Computed values

According to r²SCAN, LaPt2Ag3 in P6/mmm has a highest vibration at Γ, without the longitudinal shift of 245 cm⁻¹, a lowest optical vibration of 43 cm⁻¹ and a frequency of La in step with its own copies of 76 cm⁻¹.
At the GGA-PBEsol level, vacancy-ordered double perovskite rubidium hexabromopalladate(IV) in Fm-3m shows a shear modulus (Hill average) of 7.09 GPa, a Young's modulus (Hill average) of 18.24 GPa, an elastic constant C11 of 20.82 GPa, an elastic constant C12 of 10.88 GPa and an elastic constant C44 of 9.00 GPa.
At the r²SCAN level, rock-salt magnesium sulphide shows a formation energy of -1.7 eV/atom. Experiment gives it a formation enthalpy of -345.6 kJ/mol, or -1.791 eV/atom (cubic, 298 K).
At the GGA-PBEsol level, rock-salt HfB in Fm-3m shows a density of states within about 0.2 eV of the Fermi level of 0.539 states/eV per atom, a mean Fermi velocity of 6.865 10⁵ m/s, a shear modulus (Hill average) of 92.09 GPa, a Young's modulus (Hill average) of 236.5 GPa, an elastic constant C11 of 423.7 GPa and an elastic constant C12 of 61.72 GPa.
At the LDA level, zinc-blende cadmium(II) selenide (uniaxially strained by -2.4% along [001]) shows an electron effective mass of 0.05 m_e. As measured, CdSe (F-43m) has an electron mass of 0.119 m_e (film, doped, 10.5 nm, 4.2 K, cyclotron resonance).
According to GGA-PBEsol, Al3AsSb2 in P3m1 (uniaxially strained by -1.5% along [0001]) has a mean transverse strain of 0.352 %.
According to TASK, ordered Sc0.5Ga0.5N in R-3m (at 16 gigapascals) has an electron effective mass of 0.48 m_e.
At the r2SCAN+rVV10 level, SrMgSnS4 in Ama2 shows a volume of 25 Å³/atom.
According to GGA-PBEsol, theta-tantalum mononitride has a bulk modulus of 365 GPa. As measured, it has a bulk modulus of 369 GPa (powder, synchrotron XRD in a diamond anvil cell to 41 GPa).
According to Boltzmann equation in PET-MAD, on a structure that the potential relaxed and DFT didn't, SrTh2N2F4 in I4/mmm (temperature: 300) has a mean lattice thermal conductivity at 300 K by the Boltzmann equation in a learned potential of 4.63 W/(m K), a lattice thermal conductivity in its best direction at 300 K by the Boltzmann equation in a learned potential of 5.97 W/(m K), a lattice thermal conductivity in its worst direction at 300 K by the Boltzmann equation in a learned potential of 1.93 W/(m K), a ratio of the best direction's lattice thermal conductivity to the worst's at 300 K by the Boltzmann equation in a learned potential of 3.09, a mean lattice thermal conductivity with one isotope of each element at 300 K by the Boltzmann equation in a learned potential of 4.63 W/(m K) and a mean width of the phonons, as a share of their frequency, at 300 K by the Boltzmann equation in a learned potential of 3.9 %.
According to r²SCAN, the (100) facet of Li2MgPb in Fm-3m has a surface energy of 0.7 J/m2.
At the AMSET (r2SCAN's bands fitted to HSE06's, with spin-orbit coupling) level, Cu2PdWSe4 in P-42m (temperature: 300, bands: hse06, carriers: electrons, doping: 19) shows a rate at which polar phonons scatter electrons in the pure crystal at 300 K of 22.4 per ps and a Seebeck coefficient with 10¹⁹ electrons per cm³ at 300 K by AMSET of -467 μV/K.